Computed values

formula, symmetry, case, observed, functional, remark, result
Ti4CBi2, "I4/mmm, #139", -, -, r²SCAN, -, NN Ti–C separation 2.07 Å; NN Ti–Bi separation 2.99 Å
L21 Ni2ZrAl, -, -, -, r²SCAN, -, ε2^inter(0.5 eV) 58; ε2^inter(0.75 eV) 42; ε2^inter(1 eV) 19; ε2^inter(1.25 eV) 10; ε2^inter(1.5 eV) 8.7; ε2^inter(2 eV) 14
BaPdSi3, "I4mm, #107", -, -, r²SCAN, -, bulk elastic modulus 81 GPa
Sc5Pt2Au, "Pbam, #55", -, -, r²SCAN, -, 3d-projected local density of states at the Fermi level per eV per scandium atom 1.12; 5d-projected local density of states at the Fermi level per eV per platinum atom 0.23; 5d-projected local density of states at the Fermi level per eV per gold atom 0.063
YCr3Fe9, Imm2, -, -, r²SCAN with spin–orbit coupling, -, dimensionless magnetic hardness (κ) 0.36; spin part of the magnetisation 1.24 T
hexagonal La2O3, P-3m1, -, band gap = 6.0 eV, r²SCAN+rVV10, -, computed band gap Eg 4.2 eV
CsLuCl2Br2, "R3m, #160", at 1 gigapascals, -, rev-vdW-DF2, -, hole effective mass mh* harmonically averaged over directions 1.488 m_0
NaY3SiS7, P63, -, -, HSE06, -, electronic contribution to the dielectric constant 6.02; n 2.45; optical anisotropy Δn 0.031; normal-incidence reflectivity from ε∞ 0.177; optical polarizability 36.7 Å³ per formula unit
CsClF, I4/mmm, -, -, SG4, -, lowest zone-center optical phonon frequency (negative if imaginary) 36.38 1/cm
Y2ZrIr3, "P-3m1, #164", -, -, r²SCAN, -, ratio of absorption cross-section to particle volume for a small sphere suspended in water at wavelengths of 400 to 700 nm 19 μm²/μm³; ratio of absorption cross-section to particle volume for a small sphere suspended in water at wavelengths of 700 to 1350 nm 6.1 μm²/μm³
CoNi3CuAl5, P4mm, "neutral Ni-on-Cu antisite, 40-atom cell, from the pure elements", -, r²SCAN+rVV10, doubtful: it includes the strain energy of another functional's geometry, defect formation energy -0.8 eV
orthorhombic LaLuO3, -, temperature: 300, -, Boltzmann equation in r²SCAN, -, "average κL (r2SCAN, 300 K) 2.83 W m-1 K-1; lowest principal lattice thermal conductivity at 300 K from the phonon Boltzmann equation with r2SCAN force constants 2.79 W m-1 K-1; κL,max/κL,min at 300 K (r2SCAN, BTE) 1.04; mean fractional phonon linewidth ⟨Γ/ω⟩ at T = 300 K from r²SCAN 4.1 %; r2SCAN BTE coherent share of κ_lat at 300 K 16.00 %"
Hf9Mo4Si (0001), "P63/mmc, #194", "outermost layer a half-occupied layer of Mo, subsurface 3 Hf", -, r²SCAN, -, WF 3.3 eV
double perovskite Sr2InTaO6, -, "N at the O position, 4e (0.26, 0.71, 0.04), under optimal growth conditions for forming this defect", -, r²SCAN with HSE06 band edges, -, ΔEf(q = +3) with the Fermi energy at the VBM -1.42 eV; ΔEf(q = +2) with the Fermi energy at the VBM -0.59 eV; ΔEf(q = +1) with the Fermi energy at the VBM 1.22 eV; ΔEf(q = 0) with the Fermi energy at the VBM 2.81 eV; ΔEf(q = -1) with the Fermi energy at the VBM 4.91 eV
SnTiO3, "I4/m, #87", -, -, r²SCAN, -, E_f -2.5 eV per atom
NiAu2Ga2, "P21/m, #11", -, -, r²SCAN, -, elastic modulus c11 146 GPa; elastic modulus c12 127 GPa; elastic modulus c13 95.2 GPa; elastic modulus c22 163 GPa; elastic modulus c23 104 GPa; elastic modulus c33 189 GPa
Cu2InAlSe2S2, C2, -, -, r²SCAN, -, electronic contribution to the dielectric constant 7.67; lattice contribution to the static dielectric constant 2.49; n 2.77; optical anisotropy Δn 0.022; normal-incidence reflectivity from ε∞ 0.220; optical polarizability 28.1 Å³ per formula unit
Mo3MnIn2C2, P3m1, -, -, r²SCAN, -, density of states within about 0.2 eV of the Fermi energy 0.492 states/eV per atom; spin polarization ratio near the Fermi energy 2.77 %; largest local spin magnetic moment μ_spin 3.081 Bohr magnetons
In7GeIrO8, F-43m, Ir vacancy, -, HSE06, -, (1+/2+) defect level above the top of the valence band 0.04 eV; (1+/2+) defect level below the bottom of the conduction band 1.35 eV; (0/1+) defect level above the top of the valence band 1.38 eV; (0/1+) defect level below the bottom of the conduction band 0.00 eV
CaAl4S7, Pmn21, "Al on Ca's site, in the growth that favours it most", -, r²SCAN with HSE06 band edges, -, defect formation energy E^f for a mid-gap Fermi level 0.83 eV
Cs2Li2CoO4, P-1, -, -, r²SCAN+U, -, E_hull 3 meV atom⁻¹; theoretical density 4.49 g/cc
LaNiCu2Ga, "Imm2, #44", -, -, r²SCAN, "metallic, and in good metals electrons carry most of the heat", B/G 5.66; longitudinal wave velocity 3.99 km s⁻¹; transverse acoustic velocity 1.51 km s⁻¹; Debye sound velocity vD 1.71 km s⁻¹; Debye characteristic temperature 198 K; minimum lattice thermal conductivity 0.59 W m-1 K-1
Sr2FeRuO6, "C2/m, #12", -, -, HSE06, -, computed band gap Eg 2.4 eV
C8H17NO2, "P21, #4", -, -, r²SCAN+rVV10, -, modulus of rigidity 8.2 GPa; elastic modulus 21.1 GPa; Poisson's ratio σ 0.29; theoretical density 1.27 g/cc; bulk modulus 15.8 GPa; universal elastic anisotropy (AU) 1.1
Pd5Se8, "F-43m, #216", -, -, "Meep, on r²SCAN+rVV10", -, ER of the wire-grid polarizer (WGP) at 193 nm 23.5 dB; wire-grid polarizer transmittance at 193 nm 32 %
Al5Si, "P-62m, #189", -, -, r²SCAN, -, average volume per atom 16 Å^3/atom
Ca6RhGa2, "P-62m, #189", -, -, r²SCAN, -, average Bader charge of Ca 1.23 e; average Bader charge of Rh -2.75 e; average Bader charge of Ga -2.31 e
PdSe, "P42/mbc, #135", Li in an interstitial position, -, DD-RSH-CAM, -, (0/1+) defect level above the top of the valence band 0.83 eV; (0/1+) defect level below the bottom of the conduction band 0.01 eV
dysprosium chloride (001) covered by barium hydride chloride (001), -, -, -, r²SCAN+rVV10, -, work of separation per unit area 0.15 J/m2; d_min (film–substrate) 3.18 Å; interfacial dipole energy 0.28 eV
Zr3SiO8, I-42m, P on Si's site, -, r²SCAN with HSE06 band edges, further charges may be stable, number of unpaired electrons per defect of charge +1 0.00; number of unpaired electrons per defect of charge 0 1
AlCl3, "C2/m, #12", -, "a = 5.914, b = 10.234, c = 6.148 Å (diffraction structure refinement, on the paper's own axes)", r²SCAN, -, a-axis lattice constant 5.972 Å; b lattice parameter 10.331 Å; c lattice constant 6.370 Å; β angle 107.29 degrees
ZnMnIrO6, "P-31c, #163", -, -, r²SCAN+U, -, per-axis rms displacement of Zn atoms from equilibrium at 0 K 0.043 Å; per-axis rms displacement of Mn atoms from equilibrium at 0 K 0.035 Å; per-axis rms displacement of Ir atoms from equilibrium at 0 K 0.026 Å; per-axis rms displacement of O atoms from equilibrium at 0 K 0.052 Å